Calculated properties

CrB (Cmcm) was studied in vdW-DF-cx, where its local spin moment on Cr equals 0.00 μ_B.

Within r²SCAN, ZnTe (P63/mmc) is found to have a V/N of 23.7 Å³/atom. In the lab, ZnTe (F-43m) shows a volume of 28.22 Å³/atom (diffraction).

CrBiCsCl₆ (C2) was studied in r²SCAN+U+rVV10, where its V/N equals 34.0 Å³/atom.

Electron carriers in AlAgGe₂O₆ (C2/c) was studied in HSE06 + spin-orbit coupling, where its highest power factor normalised by the relaxation time at room temperature equals 2.7 ×10¹⁰ W/(m K² s), its highest power factor normalised by the relaxation time at 600 K equals 7.4 ×10¹⁰ W/(m K² s) and its highest power factor normalised by the relaxation time at 900 K equals 13 ×10¹⁰ W/(m K² s).

Within r²SCAN, γ-silver sulfide iodide (remark: signs depend on the cell's orientation) is found to have a second-order NLO tensor element d33 of 31.6 pm/V, a second-order NLO tensor element d11 of 16.0 pm/V, a second-order NLO tensor element d31 of 3.08 pm/V and a second-order NLO tensor element d22 of 0.90 pm/V.

Within r²SCAN, SrEuO₂H₂I₂ (Cm) is found to have an E_above_hull of 1 meV atom⁻¹, an E_coh of 4.12 eV/atom, a D_calc of 4.65 g/cm^3 and a SOC-corrected formation energy of -2.002 eV/atom.

HgC₁₂N₆H₈Br₂ (P-1) was studied in r²SCAN + spin-orbit coupling (remark: The undoped crystal's own electrons and holes change the coefficient by 10 μV/K or more up to 10¹⁸ per cm³ at 900 K, and the second set's often at heavier doping and lower temperature too. Those values hang on the gap, and on giving electrons and holes the same relaxation time. r2SCAN usually makes a gap too narrow. HSE06 gives these bands a gap of 2.51 eV), where its σ/τ at zero doping and T = 900 K equals 0.0024 ×10¹⁸ per Ω m s.

Within r²SCAN, Ba2Zn5In (Cmcm) is found to have a V/N of 25.4 Å³/atom.

Within r²SCAN, TaRhO₄ (Cmmm) is found to have an ε′(633 nm) of 8.1 and an Im(ε) at 633 nm of 2.6.

Within r²SCAN, Ga₃Au₃Y (P2₁/m) is found to have an interband ε2 at 0.5 eV of 85, an interband ε2 at 0.75 eV of 55, an interband ε2 at 1 eV of 47, an interband ε2 at 1.25 eV of 34, an interband ε2 at 1.5 eV of 25 and an interband ε2 at 2 eV of 23.

Within r²SCAN, PtIr₂NiLa₆ (R3) is found to have a position of the reflectivity dip of 540 nm and a R at the reflectance dip of 44 %.

SnNiTe₄ (P2/m) was studied in r²SCAN+rVV10, where its Vzz at the Ni nucleus equals 1.68 ×10²¹ V/m², its asymmetry parameter η of the Ni EFG tensor equals 0.41, its abs(CQ) for Ni equals 6.59 MHz, its max. NQR freq. (Ni) equals 3.39 MHz, its Vzz at the Sn nucleus equals -3.28 ×10²¹ V/m² and its asymmetry parameter η of the Sn EFG tensor equals 0.42.